Experimental results

CuS (covellite type (B18), P63/mmc, Z = 6) by measurement -> unit cell volume 203.8 Å³
Pt2Ga3 (D5_13, P-3m1, Z = 1) by measurement -> unit cell volume 79.73 Å³
FeCr2O4 (spinel, Fd-3m, 56 atoms per cell, polycrystal, 298 K, nominal composition, possibly slightly Fe-rich, residual Cr2O3, XRD Rietveld refinement) by measurement -> unit cell volume 587.5 Å³
C10H26O6P2Sn (P-1, 45 atoms per cell, 150 K, diffraction) by measurement -> unit cell volume 425.8 Å³
FeCuS2 (P-4m2, Z = 1, diffraction) by measurement -> unit cell volume 72.13 Å³
C3H7O2N (P212121, 52 atoms per cell, 100 K, diffraction) by measurement -> unit cell volume 452 Å³
Ca2Al2SiO7 (P-421m, Z = 2, diffraction) by measurement -> unit cell volume 301.6 Å³
ZnPtF6 (R-3, hexagonal axes, 24 atoms per cell, diffraction) by measurement -> unit cell volume 296.8 Å³
CF5NS (Pnma, Z = 4, single crystal, low-temperature single-crystal X-ray diffraction) by measurement -> unit cell volume 465.9 Å³
ErNiAl4Ge2 (R-3m, hexagonal axes, Z = 3, polycrystal, Guinier powder X-ray diffraction) by measurement -> unit cell volume 441.2 Å³
FeGa3 (P42/mnm, 16 atoms per cell, Guinier X-ray powder diffraction) by measurement -> unit cell volume 257.5 Å³
CaWO4 (scheelite, I41/a, 24 atoms per cell) by measurement -> unit cell volume 312.5 Å³
Ti3HgO (antiperovskite, Pm-3m, 5 atoms per cell) by measurement -> unit cell volume 72.25 Å³
GeI2 (P-6m2, Z = 1, diffraction) by measurement -> unit cell volume 98.82 Å³
W (α, bcc, Im-3m, 2 atoms per cell) by measurement -> unit cell volume 31.67 Å³
BN (hexagonal, graphite-type, P63/mmc, Z = 2) by measurement -> unit cell volume 35.83 Å³
MnSc2S4 (spinel, Fd-3m, Z = 8) by measurement -> unit cell volume 1199 Å³
Mn5Ge3 (D8_8, P63/mcm, 16 atoms per cell) by measurement -> unit cell volume 226 Å³
Co2FeAl (Fm-3m, Z = 4, 298 K) by measurement -> unit cell volume 188.1 Å³
ZnSe (zincblende, F-43m, Z = 4, 300 K) by measurement -> unit cell volume 182.3 Å³
VO2 (VO2 (R), rutile, P42/mnm, Z = 2) by measurement -> unit cell volume 59.11 Å³
SnH5CI3N2 (Amm2, 24 atoms per cell, 340 K, diffraction) by measurement -> unit cell volume 507 Å³
MnSi (B20, P213, Z = 4, 298 K) by measurement -> unit cell volume 94.81 Å³
Sb (R-3m, hexagonal axes, 6 atoms per cell, diffraction) by measurement -> unit cell volume 181.2 Å³
W (bcc, Im-3m, 2 atoms per cell, 298 K) by measurement -> unit cell volume 31.49 Å³
CoMnO3 (ilmenite, R-3, hexagonal axes, Z = 6, 298 K) by measurement -> unit cell volume 288.9 Å³
SmCuSn (CaIn2 type, P63/mmc, 6 atoms per cell) by measurement -> unit cell volume 134 Å³
YSnPd2 (Fm-3m, 16 atoms per cell, diffraction) by measurement -> unit cell volume 303.3 Å³
NdBPd3 (Pm-3m, 5 atoms per cell, diffraction) by measurement -> unit cell volume 73.4 Å³
CsVMo2O8 (P-3m1, Z = 1, diffraction) by measurement -> unit cell volume 221.4 Å³
GaN (2H, P63mc, Z = 2) by measurement -> unit cell volume 45.65 Å³
RbInMo2O8 (P-3m1, Z = 1, diffraction) by measurement -> unit cell volume 223.4 Å³